Computed values

We ran r²SCAN on TiGeSi (Cmcm) and found that its formation energy relative to the convex hull is 56 meV per atom, its atomisation energy per atom is 4.89 eV per atom, its total DOS at the Fermi energy is 0.23 per eV per atom, its bare electronic specific heat coefficient γ is 1.62 mJ/(mol K²) and its D_calc is 5.43 g/cm^3.
When Zr3Co2Sn3 (P-62m) is calculated with PBEsol+DMFT, the electronic specific-heat coefficient γ is 19.192 mJ/(mol K²).
We ran r2SCAN+U on Ba2CoTeO6 (Fm-3m) and found that its Cv (T = 50 K) is 39 J/(mol K), its Cv (T = 100 K) is 100 J/(mol K), its Cv (T = 200 K) is 170 J/(mol K), its Cv (T = 298 K) is 204 J/(mol K), its Cv (T = 600 K) is 236 J/(mol K) and its Cv (T = 1000 K) is 244 J/(mol K).
We ran r²SCAN on magnesia (MgO) (P63/m) and found that its lowest Γ-point phonon frequency excluding acoustic modes (imaginary reported as negative) is 134.7 1/cm, its average linear thermal expansion coefficient at 300 K is 3.575 ×10⁻⁶ K⁻¹, its average Grüneisen parameter at 300 K is 0.502, its heat capacity at constant pressure (300 K) is 35.90 J/(mol K) and its S(298.15 K) is 30.34 J/(mol K). In experiments on MgO (Fm-3m), the linear thermal expansion coefficient is 11.2 10⁻⁶/K (powder, 300 K, X-ray diffraction), the Grüneisen parameter is 1.54 (300 K, from measured expansion) and the standard entropy is 26.95 J/(mol K) (298 K, microcrystal). In experiments on MgO (periclase, Fm-3m), the heat capacity is 37.15 J/(mol K) (298 K).
We ran r²SCAN on La2NiSn3 (Pmm2) and found that its formation energy relative to the convex hull is 82 meV per atom, its atomisation energy per atom is 4.41 eV per atom, its total DOS at the Fermi energy is 0.44 per eV per atom, its bare electronic specific heat coefficient γ is 6.24 mJ/(mol K²), its D_calc is 7.06 g/cm^3 and its ΔHf (incl. SOC) is -0.693 eV per atom.
We ran r²SCAN on TiTaSn (I4/mmm) and found that its formation energy relative to the convex hull is 44 meV per atom, its atomisation energy per atom is 5.53 eV per atom, its total DOS at the Fermi energy is 0.51 per eV per atom, its bare electronic specific heat coefficient γ is 3.60 mJ/(mol K²), its D_calc is 9.88 g/cm^3 and its ΔHf (incl. SOC) is -0.232 eV per atom.
When Ti2CoSb (P21/m) is calculated with PBEsol+DMFT, the electronic specific-heat coefficient γ is 9.756 mJ/(mol K²).
When Ba4P2S (Fd-3m) is calculated with r2SCAN+rVV10, the Cv (T = 50 K) is 80.5 J/(mol K), the Cv (T = 100 K) is 132.3 J/(mol K), the Cv (T = 200 K) is 161.0 J/(mol K), the Cv (T = 298 K) is 168.0 J/(mol K), the Cv (T = 600 K) is 172.9 J/(mol K) and the Cv (T = 1000 K) is 174.3 J/(mol K).